Simulation summary

[r2SCAN] Sr3GeO (Pnma), Ge 3d core level, reference: germanium, in space group 227: E_B referred to the valence-band maximum (VBM) = 27.94 eV, BE shift = -1.42 eV, initial-state shift = -1.47 eV, final-state contribution to the core-level shift = 0.06 eV
[r2SCAN] GaNaP (C2/m): main component V_zz of the EFG tensor at Na = 0.51 ×10²¹ V/m², asymmetry parameter η of the Na EFG tensor = 0.73, magnitude of e²qQ/h at the Na site = 1.29 MHz, Na NQR frequency ν_NQR (highest line) = 0.702 MHz, main component V_zz of the EFG tensor at Ga = -5.83 ×10²¹ V/m², asymmetry parameter η of the Ga EFG tensor = 0.77
[r2SCAN] Au4Pd3Sc (Immm): imaginary part of the dielectric constant due to interband transitions at 0.5 eV = 83, imaginary part of the dielectric constant due to interband transitions at 0.75 eV = 35, imaginary part of the dielectric constant due to interband transitions at 1 eV = 25, imaginary part of the dielectric constant due to interband transitions at 1.25 eV = 23, imaginary part of the dielectric constant due to interband transitions at 1.5 eV = 19, imaginary part of the dielectric constant due to interband transitions at 2 eV = 23
[r2SCAN] RbNpAs2O8 (R-3): ΔE_hull = 11 meV/atom, cohesive energy E_c = 4.82 eV per atom, density ρ = 4.75 g/cc, spin-orbit-corrected formation energy per atom = -2.012 eV per atom
[r2SCAN] SnCaBa, (001) thin film, thickness ≈ 10 Å, Mg substituted for the outermost Ba: VBM depth below vacuum = 3.22 eV
[r2SCAN] Re3Ba5O15Br (P63cm): ΔE_hull = 0.0 meV/atom, cohesive energy E_c = 5.77 eV per atom, density ρ = 6.32 g/cc, spin-orbit-corrected formation energy per atom = -2.561 eV per atom
[r2SCAN] Fe8HfY3 (R3m): magnitude of the spin contribution to the yttrium magnetic moment in the presence of SOC = 0.52 Bohr magnetons, magnitude of the spin contribution to the hafnium magnetic moment in the presence of SOC = 0.82 Bohr magnetons, magnitude of the spin contribution to the iron magnetic moment in the presence of SOC = 2.56 Bohr magnetons, total spin magnetization with SOC = 14.58 μB per formula unit
[r²SCAN+rVV10] P63/mmc PtSb(10-11) on Cmce Ba2PdF6(100) (remark: this method failed a lab check: work of separation): work of separation = 0.59 J/m^2
[r²SCAN with HSE06 band edges] BaZn2P2O8 (P21/c), missing zinc atom, 4e (0.43, 0.07, 0.71): zero-phonon line for electron capture in charge state -1 = 3.28 eV, Franck–Condon shift for electron capture at charge -1 = 1.49 eV, mean energy of the phonons coupled to electron capture by a center of charge -1 = 80 meV, classical barrier height E_b for radiationless electron capture at defect charge -1 = 0.54 eV, luminescence band maximum for radiative capture of an electron by the defect with charge -1 = 1.79 eV, photoluminescence linewidth at room temperature for recombination of a conduction-band electron with the defect in charge state -1 = 0.85 eV
[r2SCAN] Mg2SeS (P-4m2), temperature: 300: lattice thermal conductivity along the c axis at room temperature (BTE, r2SCAN) = 17.80 W/(m K)
[r2SCAN] ordered Mg0.8Hg0.2S (R3m) (remark: signs depend on the cell's orientation): piezoelectric coefficient d15 = 4.0 pC/N, piezoelectric coefficient d22 = 6.6 pC/N, piezoelectric coefficient d31 = 3.4 pC/N, piezoelectric coefficient d33 = -6.8 pC/N
[r²SCAN+rVV10] C25H25BrO5 (P1): m_e* at 10° from b = 28 m0
[r2SCAN] Ti2FeIr (P4/mmm): bulk modulus B = 186 GPa
[r²SCAN+rVV10] Sr8AsP3Cl4 (R-3m): ΔE_hull = 16 meV/atom, cohesive energy E_c = 4.14 eV per atom, density ρ = 3.52 g/cc
[r²SCAN+rVV10 shifted to the HSE06 gap] C20H8O6 (I41md): calculated energy difference ΔE (absorption onset minus band gap) = 0.03 eV, optical absorption edge at 10 μm⁻¹ (direct transitions only) = 3.03 eV, coefficient of direct absorption for 589 nm light = 0.00 per μm, ideal solar conversion efficiency of a 0.5 micron thick PV cell without phonon-assisted absorption = 8.3 %
[PBEsol] Cs6OTe2 (Fm-3m): elastic tensor component C44 = 9.05 GPa, Poisson's ratio (Voigt–Reuss–Hill average) = 0.229, longitudinal acoustic velocity (polycrystalline average) = 2.264 km/s, isotropic aggregate V_S = 1.343 km/s, θ_D from elastic constants = 128.7 K
[r2SCAN] AmSO5H (P21/c): ΔE_hull = 0.0 meV/atom, cohesive energy E_c = 4.80 eV per atom, density ρ = 6.43 g/cc, spin-orbit-corrected formation energy per atom = -2.091 eV per atom
[r2SCAN] CdHg2Am (Fm-3m): orbital-resolved DOS at E_F for Am 6d (eV⁻¹ per Am atom) = 0.84, orbital-resolved DOS at E_F for Am 5f (eV⁻¹ per Am atom) = 0.44, orbital-resolved DOS at E_F for Hg 5d (eV⁻¹ per Hg atom) = 0.015, orbital-resolved DOS at E_F for Cd 4d (eV⁻¹ per Cd atom) = 0.006
[r²SCAN+rVV10] Fm-3m Cu(100) on Cmc21 MoP2(010): work of separation = 2.26 J/m^2, shortest interatomic distance across the interface = 2.23 Å, work function difference (Cu minus MoP2) = -0.312 eV
[r2SCAN] rutile SnO2 (P42/mnm), +2.4% isotropic strain within the (110) plane: lowest zone-centre optic mode frequency (negative when imaginary) = 140.9 cm^-1, lattice thermal conductivity (κ_xx + κ_yy + κ_zz)/3 at room temperature = 32.74 W/(m K), lattice thermal conductivity perpendicular to the c axis at room temperature = 28.74 W/(m K), c-axis phonon thermal conductivity κ_ph at room temperature = 40.73 W/(m K), isotopically pure lattice thermal conductivity κ_pure at room temperature, averaged over x, y and z = 34.13 W/(m K) [measured: unstrained SnO2 (P42/mnm): thermal conductivity = 0.29 W/(cm K), or 29 W/(m K), thermal conductivity = 98 W/(m K) (along c, 300 K); unstrained SnO2 (rutile, P42/mnm): thermal conductivity = 55 W/(m K) (in the basal plane)]
[r²SCAN+rVV10] CdS(110) [F-43m]/Cu2O(110) [Pn-3m]: shortest interatomic distance across the interface = 2.14 Å
[SCAN+rVV10] Al2Ga3ScN6 (R3), neutral interstitial gallium, 48-atom simulation cell: net spin magnetic moment per cell = 0.925 Bohr magnetons, maximum local spin moment = 0.193 Bohr magnetons
[HSE06] c-Si, tellurium–carbon defect pair (Te_Si–C_i) (remark: the host may rearrange around Te_Si–C_i(0)): magnetic moment (q = 0) = 0 Bohr magnetons
[r²SCAN+rVV10] C7H5FO3 (P21/c): ΔE_hull = 215 meV/atom, cohesive energy E_c = 5.23 eV per atom, density ρ = 1.76 g/cc
[PET-OMat-S (machine-learned potential)] L12 Pd3Pt, -1% isotropic strain within the (001) plane: average volume per atom = 15.3 Å3/atom
[rev-vdW-DF2] RbSO2F (P21/m): formation enthalpy = -1.89 eV per atom
[r2SCAN] SnInZr4C2 (P-6m2): shear modulus = 89.6 GPa, elastic modulus = 219 GPa, ν = 0.22, density ρ = 7.08 g/cc, bulk modulus (K) = 132 GPa, universal anisotropy index A^U = 0.00
[HSE06] SmAlO3 (Pnma) (remark: 4f levels left out): calculated E_gap = 6.19 eV
[r2SCAN] Rh2RuSc4 (R-3m): CIELAB lightness L* = 72, a* value = 8, b* (CIELAB color) = 2, C*_ab = 9
[r2SCAN] Bi12SiO20 (I23): √⟨u²⟩ per Cartesian component for Bi at 298 K = 0.099 Å, √⟨u²⟩ per Cartesian component for Si at 298 K = 0.091 Å, √⟨u²⟩ per Cartesian component for O at 298 K = 0.113 Å
[HSE06+D3] C2H8N2 (P21/c), at 3 GPa: average volume per atom = 6.1 Å3/atom [measured: C2H8N2 (P21/c) at ambient pressure: volume = 7.48 Å³/atom (296 K, diffraction)]
[r2SCAN] Hg3STe2 (C2): lowest zone-centre optic mode frequency (negative when imaginary) = 27.19 cm^-1